Simulation summary

We ran r2SCAN on Li$_{2}$O$_{3}$Pa [Cmmm] and found that its calculated E$_{g}$^dir is 0.43 eV and its calculated band gap in the presence of spin-orbit coupling is 0.30 eV. When CuMg$_{4}$Pd$_{3}$ [R$\bar{3}$m] is calculated with HSE06, the mean atomic volume is 15.9 Å3/atom. When AlCu$_{6}$Mg [P$\bar{6}$m2] is calculated with r2SCAN, the electronic density of states near the Fermi level (within about 0.4 eV) is 0.283 states/eV per atom. When As$_{2}$In$_{4}$NP [P$\bar{4}$2m] is calculated with PBEsol, the frequency of the lowest Γ-point optical mode (negative values denote imaginary frequencies) is 56.65 cm^-1. When C14H11NO2 [P-1] is calculated with r²SCAN+rVV10, the carbon 2p occupation number per atom is 2.7, the barycentre of the filled part of the C 2p band referenced to the valence band edge E$_{v}$ is -5.35 eV, the hydrogen 1s occupation number per atom is 0.7, the barycentre of the filled part of the H 1s band referenced to the valence band edge E$_{v}$ is -6.04 eV, the oxygen 2p occupation number per atom is 4.4 and the barycentre of the filled part of the O 2p band referenced to the valence band edge E$_{v}$ is -4.62 eV. We ran HSE06 + SOC on the junction between In0.125Al0.875As0.5P0.5 and Al0.8125In0.1875P, pseudomorphic on Al0.8125In0.1875P(001) and found that its conduction-band edge of Al0.8125In0.1875P above that of In0.125Al0.875As0.5P0.5 is -0.028 eV, its valence-band edge of In0.125Al0.875As0.5P0.5 above that of Al0.8125In0.1875P is 0.344 eV, its calculated band gap of In$_{0.125}$Al$_{0.875}$As$_{0.5}$P$_{0.5}$ is 1.920 eV and its calculated band gap of Al0.8125In0.1875P is 2.236 eV. We ran r2SCAN on O$_{3}$SeY$_{3}$ [R$\bar{3}$] (at 300 K) and found that its cubic force at classical thermal amplitudes (% of harmonic) is 15, its four-phonon percentage of the total scattering rate of heat-carrying phonons is 3 and its percentage contribution of tunneling to thermal conductivity is 3. We ran r²SCAN with HSE06 band edges on cerium at the lithium position in M-LiO$_{8}$Ta$_{3}$ (remark: further charges may be stable) and found that its E(+3/+2) - E$_{VBM}$ is 2.90 eV and its E$_{CBM}$ - E(+3/+2) is 2.04 eV. When O$_{6}$SrTeTi [P312] is calculated with r2SCAN, the magnitude of C$_{Q}$(O) is 5.61 MHz and the frequency of the uppermost O NQR line is 1.67 MHz. When vacancy-ordered double perovskite Cl$_{6}$Cs$_{2}$Zr is calculated with HSE06, the calculated E$_{g}$^dir is 4.96 eV and the calculated band gap in the presence of spin-orbit coupling is 4.93 eV. Experimentally, Cl6Cs2Zr (Fm-3m) has an optical gap of 4.77 eV (nanostructure, UV-visible absorption onset). We ran r2SCAN on O$_{2}$RbSb [C2/c] and found that its oxygen 2p occupation number per atom is 5.1 and its barycentre of the filled part of the O 2p band referenced to the valence band edge E$_{v}$ is -2.74 eV. We ran PET-OMAD-S (machine-learned potential) on ordered Mg$_{0.6}$Hg$_{0.4}$Se [R3m] and found that its frequency of the lowest Γ-point optical mode (negative values denote imaginary frequencies) is 16.56 cm^-1. We ran PET-OMAD-S (machine-learned potential) on MgTiGa2 [P4/mmm] (+1.6% uniaxial strain along [001]) (remark: without LO-TO splitting) and found that its highest phonon wavenumber at q = 0 (without LO–TO splitting) is 309 cm^-1. We ran PET-MAD-S 1.6 (machine-learned potential) on Br$_{2}$Cu$_{2}$I$_{2}$Zn [P1] and found that its mean atomic volume is 28.2 Å3/atom. We ran HSE06 on C$_{10}$H$_{16}$O$_{2}$ [Cc] and found that its calculated bandgap is 5.29 eV. When As$_{2}$CaRb$_{2}$Zn [Ibam] is calculated with r²SCAN+rVV10, the density of states effective mass for electrons is 0.19 m_0, the effective density of states in the conduction band at 300 K is 2.1e+18 per cm³, the gap to the next-higher conduction band is 0.31 eV, the effective mass (holes) is 1.3 m_0, the hole DOS effective mass is 2.8 m_0 and the valence-band effective DOS at 300 K is 1.2e+20 per cm³. We ran PBEsol on Cs2NaSbO4 [I-4] (at 1 GPa) and found that its calculated bandgap is 2.77 eV. We ran r²SCAN with HSE06 band edges on lithium at the strontium position in BN$_{3}$Sr$_{3}$ [P4/mmm] (site 2h at 0.5 0.5 0.29, in the growth that favours it most) (remark: further charges may be stable) and found that its formation energy at the VBM for charge state 0 is 1.52 eV and its formation energy at the VBM for charge state -1 is 1.70 eV. We ran r2SCAN on InAl3P4 [P3m1] and found that its formation energy per atom is -0.63 eV/atom. We ran HSE06 on C$_{4}$H$_{12}$AlN [P2$_{1}$/c] and found that its calculated bandgap is 6.50 eV. When the (130) surface plane of As$_{2}$Rb$_{2}$Si [Ibam] (Rb-terminated, with As and As beneath, from the bulk band edges) is calculated with HSE06, the VBM depth below vacuum is 2.24 eV. When Cs$_{5}$InPb$_{8}$ [R$\bar{3}$m] is calculated with r2SCAN, the In-site V$_{zz}$ is -10.8 ×10²¹ V/m², the asymmetry parameter of the electric field gradient at In is 0.00, the magnitude of C$_{Q}$(In) is 202 MHz and the frequency of the uppermost In NQR line is 33.6 MHz. When the ZnTe(110)/Si$_{3}$Ge(112) [diamond structure (110)] interface is calculated with r²SCAN+rVV10, the work of separation is 1.22 J m-2, the shortest interatomic distance across the interface is 2.35 Å and the interface dipole is -0.54 eV. When Hf$_{3}$InTi [Imm2] (+3% uniaxial strain along [100], other dimensions held) is calculated with MACE-MPA-0 (machine-learned potential), the frequency of the lowest Γ-point optical mode (negative values denote imaginary frequencies) is 50.13 cm^-1. We ran r²SCAN+rVV10 on MnSbSe$_{5}$Sr$_{2}$ [Cmc2$_{1}$] and found that its product of resistivity and electron mean free path along the least favourable axis is 220 ×10⁻¹⁶ Ω m² and its spin polarization of the current is 73 %. We ran r²SCAN+rVV10 on cobalt at the rhodium position (10-fold site) in Ga$_{6}$Rh$_{4}$Y [P$\bar{6}$m2] (1 in 12) and found that its electronic density of states near the Fermi level (within about 0.4 eV) is 0.379 states/eV per atom. We ran r2SCAN on GaIn$_{2}$Sn$_{3}$ [C2/m] and found that its electronic density of states at the Fermi level N(E$_{F}$) is 0.45 per eV per atom. When S$_{5}$SrY$_{4}$ [C2/m] is calculated with r2SCAN, the C46 is -24.3 GPa. We ran r²SCAN + SOC on Cd$_{3}$O$_{5}$Si [P4/nmm] and found that its σ$_{a}$/τ (undoped, 900 K) is 0.00080 ×10¹⁸ per Ω m s and its undoped electrical conductivity over relaxation time along the c axis at 900 K is 0.00081 ×10¹⁸ per Ω m s. When MgZn2Ga6 [C2/c] is calculated with r2SCAN, the mean Bader charge on magnesium atoms is 1.55 e, the mean Bader charge on zinc atoms is -0.02 e and the mean Bader charge on gallium atoms is -0.25 e. When Ga$_{2}$Li$_{3}$ [R$\bar{3}$m] is calculated with r2SCAN, the ħω_p is 5.72 eV, the rms Fermi velocity ⟨v_F²⟩^(1/2) is 10.3 ×10⁵ m/s, the product of electrical resistivity ρ and carrier mean free path λ is 15.6 ×10⁻¹⁶ Ω m², the lowest Drude plasma frequency is 5.27 eV, the maximum plasma energy ħω_p is 5.93 eV and the electrical resistivity times electron mean free path (ρ·λ) for transport along the best axis is 14.5 ×10⁻¹⁶ Ω m². We ran HSE06 on hafnium at the silicon position adjacent to sulfur at the oxygen position in α-quartz O$_{2}$Si [P3$_{2}$21] (remark: the host may rearrange around Hf_Si–S_O(+2); another spin is within 0.1 eV) and found that its total magnetic moment in charge state +2 is 0 μB.